Simulation summary

According to r²SCAN, SrHF in P4/nmm has an E_above_hull of 15 meV atom⁻¹, a cohesive energy of 4.11 eV/atom and a D_calc of 3.62 g/cm3. According to r²SCAN, CaCo2As2 in #139 has a mean density of states in a window of roughly ±0.4 eV centred on EF of 0.481 states/eV per atom, a spin polarization near the Fermi level of 7.95 % and a highest spin moment of any atom of 0.838 μ_B. Experiment gives it an ordered moment of 0.37 μB (for Co, 10 K, saturation magnetisation). According to r²SCAN, Al4Si2O8(OH)F3 in Pc has a n(O 2p) per atom summed over filled states of 5.2, an O 2p-band center vs. VBM (occupied states) of -2.88 eV, a n(F 2p) per atom summed over filled states of 5.7 and a F 2p-band center vs. VBM (occupied states) of -4.05 eV. According to r²SCAN, A15 Ti3Hg(211) has a surface energy σ of 1.94 J/m². At the r²SCAN level, Hf3Rh2CuGaAl2 in #38 shows an electric field gradient Vzz at Rh of 15.0 ×10²¹ V/m², an electric field gradient asymmetry η at the rhodium nucleus of 0.22, an electric field gradient Vzz at Cu of 4.04 ×10²¹ V/m², an electric field gradient asymmetry η at the copper nucleus of 0.19, a modulus of the copper nuclear quadrupole coupling e²Qq/h of 21.5 MHz and a position of the highest-frequency peak in the copper NQR spectrum of 10.8 MHz. At the r²SCAN level, Y3Sc4 in #12 shows an average volume per atom of 28.7 Å3/atom. At the r²SCAN level, La7Al in Fm-3m shows an electronic DOS at the Fermi energy of 1.09 per eV per atom. At the GGA-PBEsol level, CaLa2Te3 in #164 (remark: without LO-TO splitting) shows a highest phonon wavenumber at q = 0 (without LO–TO splitting) of 170 cm⁻¹.